With PET-MAD-S 1.6 (machine-learned potential), we obtain for MgGeO3 (space group R-3c) an elastic tensor component C44 of 56.85 GPa, a VRH Poisson's ratio of 0.248, a longitudinal sound velocity vl (polycrystalline) of 6.697 km/s, an isotropic aggregate VS of 3.874 km/s and a Debye temperature ΘD from the average sound velocity of 577.9 K. In experiments on MgGeO3 (ilmenite structure, R-3), the longitudinal speed of sound is 7.97 km/s (polycrystal) and the transverse speed of sound is 4.21 km/s (polycrystal).

With VASP (PBEsol), we obtain for CuGaO2 containing 10^19.3 Li atoms/cm³, grown at 700 °C, anion richness 1 (0 = anion-poor, 1 = anion-rich) and copper share 1 a log10 of the hole concentration in cm⁻³ of 20.02.

With DFT (r2SCAN), we obtain for anti-CdI2-type Ta2C a density of 14.99 g/cc, an atomization energy per atom of 8.54 eV/atom and a density of states at the Fermi level of 0.21 per eV per atom. When Ta2C (P-3m1) is measured, the density is 15.1 g/cm³ (298 K). When Ta2C (hexagonal) is measured, the cohesive energy is 8.58 eV per atom (atomization energy from thermochemical data at 298 K).

With DFT (r2SCAN), we obtain for Cs2(NH2)F (space group Cm) a theoretical minimum direct band gap of 3.11 eV.

Calculations on GaAl3Sb4 (space group P3m1) with DFT (PBE) yield an average volume per atom of 30.3 Å3/atom.

With DFT (PBEsol), we obtain for Sn2Sb12P7 (space group P-3) a net magnetization of 0.00 Bohr magnetons per atom.

Calculations on a (100) thin film of TiNbO4 (approximately 10 Å in thickness, {110}-oriented with respect to the parent tetragonal axes) with DFT (PBEsol) yield a work function φ of 5.06 eV.

Calculations on RbPtPb3 (space group P63/mmc) with r2SCAN+rVV10 yield an average volume per atom of 30.4 Å3/atom.

With DFT (PBEsol), we obtain for neutral H_i in TiVO4 (space group P-421m) (24-atom host supercell) a D(E) averaged from about 0.4 eV below to about 0.4 eV above EF of 0.377 states/eV per atom, a near-EF spin polarization of 85.14 %, a total magnetic moment per cell of 5 μB and a maximum local spin moment of 0.903 μB.

With VASP (PBEsol), we obtain for WS2, doped with 10^20 cm⁻³ Nb, grown at 1100 °C with anion share 0.3 a log10 of the hole concentration in cm⁻³ of 20.00, an acceptor binding energy of 0.110 eV, a log10 of the solubility limit in cm⁻³ of 20.65 and a thermodynamic supersaturation of -0.413 eV.

With r2SCAN+rVV10, we obtain for GeF4 (space group I-43m) a net magnetization of 0.00 Bohr magnetons per atom.

Calculations on Cs7Cu2Bi3 (space group R-3m) with DFT (r2SCAN) yield a density of 5.05 g/cc and an atomization energy per atom of 1.99 eV/atom.

Calculations on Mg2ZrBr6 (space group P3m1) with r2SCAN with spin-orbit coupling yield a VBM spin splitting (r2SCAN) of 86 meV, a r²SCAN spin-splitting energy ΔE at the CBM of 2 meV and a valley splitting at the valence band maximum (r2SCAN) of 86 meV.

Calculations on beta-cristobalite SiO2 (space group I-42d) with DFT (PBEsol) (remark: doubtful) yield a hole effective mass mh* harmonically averaged over directions of 3.131 mₑ.

Calculations on bcc W ((111) in-plane biaxial strain of +2%) with MACE-MPA-0 (machine-learned potential) yield an energy relative to the unstrained structure of 21.03 meV/atom and a mean in-plane stress σ∥ (positive = tensile) of 10.16 GPa.

With DFT (r2SCAN), we obtain for LuAuBe (space group P63/mmc) a density of 11.81 g/cc, an energy relative to competing phases of 108 meV/atom, an atomization energy per atom of 4.41 eV/atom and a density of states at the Fermi level of 0.64 per eV per atom.

With DFT (PBE), we obtain for CdHgTe2 (space group P2) (2/2 superlattice) a theoretical band-gap energy of 0.29 eV.

Calculations on Lu2CTe (space group R-3m) with DFT (PBEsol) yield a density of 10.24 g/cc and a density of states at the Fermi level of 0.18 per eV per atom.

With optB88-vdW, we obtain for C (space group R-3m) (at 4 GPa) an average volume per atom of 8.5 Å3/atom. Experimentally, C (Fd-3m) at ambient pressure has a volume of 5.67 Å³/atom (283 K, diffraction).

Calculations on PbInNbS2 (space group R3m) with r2SCAN with spin-orbit coupling yield a Fermi-surface-averaged spin splitting in r²SCAN of 202 meV.

Calculations on rutile MnF2 with r2SCAN+U fit to orders, Monte Carlo yield a T_N (fit to magnetic configurations) of 59 K. Measurements on it find a Néel temperature of 67 K.

Calculations on TcH (space group P63/mmc) with DFT (r2SCAN) yield a density of 10.31 g/cc, an energy relative to competing phases of -6 meV/atom, an atomization energy per atom of 4.37 eV/atom and a density of states at the Fermi level of 0.33 per eV per atom.

With r2SCAN+rVV10, we obtain for KTh2Se6 (space group I4/mmm) an average volume per atom of 26.9 Å3/atom.

Calculations on AlB2-type YB2 (+1% [11-20] uniaxial strain) with DFT (r2SCAN) yield a frequency of the lowest Γ-point optical mode (negative values denote imaginary frequencies) of 351.1 cm^-1, a λ of 0.417 and a conduction-electron mean free path at 300 K of 9.518 nm.

With DFT (r2SCAN), we obtain for Li3Ga (space group P63/mmc) a solar absorptance αs (flat surface) of 19 %, a LSPR quality factor −ε′/ε″ (λ = 300 nm) of 0.90, a spectral reflectance at 300 nm of 65 % and a luminous transmittance in daylight (10 nm film) of 38 %.

With MACE-MPA-0 (machine-learned potential), we obtain for Sn2ZrGeSi4O16 (space group Fmmm) a bulk modulus B of 214 GPa.

With DFT (r2SCAN), we obtain for Lu3BC3 (space group P4/mmm) an average volume per atom of 13.9 Å3/atom.

Calculations on Rb5Sc3Mo2S10 (space group C2/m) with hybrid DFT (HSE06) yield a theoretical band-gap energy of 1.91 eV.

Calculations on Rb2O (space group P21/c) with r2SCAN+rVV10 yield a theoretical band-gap energy of 1.60 eV.

Calculations on SrCaS2 (space group P4/mmm) with HSE06@PBE yield a theoretical band-gap energy of 3.49 eV.

Calculations on NaNbS2 (space group P63/mmc) with DFT (r2SCAN) yield an average volume per atom of 17.8 Å3/atom. In experiments on NaNbS2 (P63/mmc), the volume is 17.81 Å³/atom (diffraction).

Calculations on Ta3VC4 (space group Cmmm) with SevenNet-l3i5 (machine-learned potential) yield a frequency of the lowest Γ-point optical mode (negative values denote imaginary frequencies) of 80.96 cm^-1.